At the PET-OMat-S (machine-learned potential) level, Ti2HfN3 (Immm) shows a volume of 10.4 Å³ per atom.
According to AM05, Pt<sub>2</sub>WNb (Pmmm, orthorhombic) has a volume of 15.3 Å³ per atom.
According to r2SCAN+D4, SiTeS (P-1) has a volume of 29.9 Å³ per atom.
In the lab, AgYbGe (P-62m) shows a volume of 19.81 Å³/atom (diffraction). At the HSE06 level, AgYbGe (P-62m, hexagonal) shows a volume of 21.6 Å³ per atom.
At the r2SCAN+rVV10 level, InNaRb<sub>2</sub>Sb<sub>2</sub> (Ibam, orthorhombic) shows a volume of 36.0 Å³ per atom.
Experiment gives CsSnCl3 (Pm-3m) a volume of 33.35 Å³/atom (diffraction). According to r2SCAN+rVV10, CsSnCl3 (R3m) has a volume of 34.0 Å³ per atom.
According to r2SCAN+rVV10, GeAsTe<sub>3</sub> (P2<sub>1</sub>/m, monoclinic) has a volume of 28.6 Å³ per atom.
According to PET-OMAD-S (machine-learned potential), GaZnY (P6<sub>3</sub>/mmc, hexagonal) has a volume of 19.5 Å³ per atom.